Computed values

Task: estimate the DFT-PBEsol result for zinc-blende magnesium selenide (space group No. 216).
Answer: shear modulus (Hill average) 15.00 GPa, Young's modulus (Hill average) 40.73 GPa, elastic constant C11 58.80 GPa, elastic constant C12 42.16 GPa, elastic constant C44 22.25 GPa and Poisson's ratio (Hill average) 0.358

Task: estimate the DFT-r2SCAN result for CoTi2S4 (space group Fd-3m).
Answer: interband ε2 (0.5 eV) 26, interband ε2 (0.75 eV) 12, interband ε2 (1 eV) 7.9, interband ε2 (1.25 eV) 8.3, interband ε2 (1.5 eV) 9.4 and interband ε2 (2 eV) 6.5

Q: What does DD-RSH-CAM give for a vacancy on the arsenic sublattice in As1 Ba1 Ca1 Mg1 P1 (space group No. 36) (remark: further charges may be stable)?
A: The transition level above valence band (+3/+2) is 0.01 eV, the transition level below conduction band (+3/+2) is 1.46 eV, the transition level above valence band (+2/+1) is 0.59 eV, the transition level below conduction band (+2/+1) is 0.88 eV, the transition level above valence band (+1/0) is 1.45 eV and the transition level below conduction band (+1/0) is 0.02 eV.

Task: estimate the r2SCAN+rVV10 with HSE06 band edges result for nitrogen incorporated on the selenium sublattice in As2Se3 (arsenic(III) selenide) (space group No. 62) (crystallographic site 4c, frac. coords. [0.21, 0.25, 0.31]) (remark: further charges may be stable; The perfect crystal gains by a distortion that a defect or a carrier set off in another calculation, so it is probably unstable at 0 K, and these numbers are for the undistorted form).
Answer: transition level above valence band (+1/-1) 0.08 eV and transition level below conduction band (+1/-1) 1.20 eV

Q: What does r2SCAN+rVV10 give for TlCl(110) [Pm-3m] on KrF2(101) [I4/mmm]?
A: The work of separation is 1.89 J/m², the shortest distance across is 2.02 Å and the interface dipole is -1.04 eV.

Task: estimate the DFT-r2SCAN result for Ti3N5 (space group P4/nmm).
Answer: shear modulus 95 GPa and Young's modulus 245 GPa

Q: What does PET-OMat-S (machine-learned potential) give for Mo2 Ta3 W3 (space group No. 71)?
A: The shear modulus (Hill average) is 87.17 GPa, the Young's modulus (Hill average) is 233.6 GPa, the Poisson's ratio (Hill average) is 0.340, the longitudinal speed of sound in a polycrystal is 4.751 km/s, the transverse speed of sound in a polycrystal is 2.339 km/s and the elastic Debye temperature is 305.6 K.

Q: What does DFT-HSE06 give for Be1 Cd1 Pb2 S4 (space group No. 156)?
A: The electron effective mass is 0.90 electron masses.

Task: estimate the DFT-HSE06 result for Ga on Hf's site next to Mg on Hf's site in HfZrO4 (space group Pc) (an ordered alloy) (remark: the host may rearrange around Ga_Hf–Mg_Hf(0); the host may rearrange around Mg_Hf(0)).
Answer: binding energy (positive if they attract) (Ga_Hf(0) + Mg_Hf(0) → Ga_Hf–Mg_Hf(0)) 1.07 eV

Task: estimate the DFT-r2SCAN result for Yb2RhRuO6 (space group C2/m).
Answer: site moments (Yb) 0.64 μB, site moments (Rh) 0.06 μB and site moments (Ru) 0.92 μB

Task: estimate the r2SCAN+rVV10 result for Se4 V1 (space group No. 15).
Answer: rms displacement along one axis at 298 K (V) 0.115 Å and rms displacement along one axis at 298 K (Se) 0.135 Å

Task: estimate the DFT-r2SCAN result for C4 Ru1 Sc3 (space group No. 71).
Answer: elastic constant (C44) 138 GPa, elastic constant (C55) 118 GPa and elastic constant (C66) 136 GPa

Q: What does r2SCAN+U, at the ground state's structure give for Y2SiO4(CO3) (space group P-1)?
A: The estimated depth of Ce³⁺'s 5d level below the conduction band is 1.21 eV.

Q: What does DFT-r2SCAN give for As2 O6 Pb1 (space group No. 162)?
A: The lattice thermal conductivity in its best direction at 300 K by the Boltzmann equation in r2SCAN is 10.36 W/(m K).

Task: estimate the DFT-r2SCAN result for Ag1 In4 (space group No. 87).
Answer: electrons per atom (filled shells, Ag 4d) 9.8, band centre from the Fermi level (filled shells, Ag 4d) -4.92 eV, electrons per atom (filled shells, In 5s) 1.3, band centre from the Fermi level (filled shells, In 5s) -4.76 eV, electrons per atom (filled shells, In 5p) 1.9 and band centre from the Fermi level (filled shells, In 5p) -3.68 eV

Task: estimate the DFT-r2SCAN result for Al1 N4 Ta3 (space group No. 221).
Answer: reflectance (450 nm) 86 %, reflectance (550 nm) 92 %, reflectance (633 nm) 93 % and reflectance (650 nm) 93 %

Task: estimate the r2SCAN+rVV10 result for H1 Na7 O4 (space group No. 36).
Answer: density 2.36 g/cm³, energy above competing phases 22 meV/atom and cohesive energy 3.19 eV/atom

Q: What does DFT-HSE06 give for Al3 Ga1 N1 P3 (space group No. 25)?
A: The computed smallest direct gap is 1.633 eV and the hole mass (harmonic mean over directions) is 0.344 m_e.

Task: estimate the DFT-r2SCAN result for Mn1 Pt3 Sc2 Si4 (space group No. 115).
Answer: mean Bader basin volume (Sc) 11.3 Å³, mean Bader basin volume (Mn) 11.7 Å³, mean Bader basin volume (Pt) 25.1 Å³ and mean Bader basin volume (Si) 12.7 Å³

Task: estimate the DFT-r2SCAN result for Hf4GeC2As (space group P-6m2).
Answer: plasma frequency 3.59 eV, rms Fermi velocity 5.22 ×10⁵ m/s, resistivity times mean free path 21.0 ×10⁻¹⁶ Ω m², lowest plasma frequency 2.16 eV, highest plasma frequency 4.12 eV and resistivity times mean free path along best axis 16.3 ×10⁻¹⁶ Ω m²

Q: What does DFT-r2SCAN give for an Ir2 Mn1(001) slab (space group No. 8) (Ir termination above Ir and Mn)?
A: The work function is 5.29 eV.

Task: estimate the revPBE+D3 result for B2 caesium bromide.
Answer: formation energy -1.83 eV per atom
In the lab, it shows a formation enthalpy of -405.8 kJ/mol (298.15 K, evaluated thermochemical data).

Q: What does r2SCAN+rVV10 give for Cl4 F1 U1 (space group No. 87)?
A: The nearest neighbours (U–F) is 2.23 Å and the nearest neighbours (U–Cl) is 2.47 Å.

Task: estimate the DFT-r2SCAN result for As1 C1 Ti1 V1 (space group No. 186).
Answer: field gradient Vzz (Ti) 1.24 ×10²¹ V/m², field gradient's asymmetry (Ti) 0.00, quadrupole coupling size (Ti) 7.43 MHz, highest NQR line (Ti) 1.59 MHz, field gradient Vzz (V) -0.85 ×10²¹ V/m² and field gradient's asymmetry (V) 0.00